## L11 NiCu
PBEsol results
min. optical phonon freq. at Γ (imag. as negative): 136.7 cm^-1
direction-averaged CLTE at 300 K: 11.74 ppm/K
linear thermal expansivity normal to the c-axis at 300 K: 10.89 ppm/K
linear thermal expansion coefficient parallel to the c axis at 300 K: 13.45 ppm/K
mode-averaged Grüneisen parameter at T = 300 K: 1.924
molar heat capacity at constant pressure and 300 K: 48.24 J/(mol K)
experiment: Cu0.5Ni0.5 (alloy, Fm-3m): heat capacity = 24 J/(mol K) (nominal 50/50 alloy)

## pyrite iron diselenide (FeSe2)
PET-OMAD-S (machine-learned potential) results
min. optical phonon freq. at Γ (imag. as negative): 135.1 cm^-1
direction-averaged CLTE at 300 K: 10.61 ppm/K
mode-averaged Grüneisen parameter at T = 300 K: 1.780
molar heat capacity at constant pressure and 300 K: 69.15 J/(mol K)
entropy S at T = 298.15 K: 78.15 J/(mol K)
experiment: FeSe2 (Pnnm): heat capacity = 72.9 J/(mol K) (298.15 K, quoted from a thermodynamic data assessment), standard entropy = 86.79 J/(mol K) (298.15 K, quoted from a thermodynamic data assessment)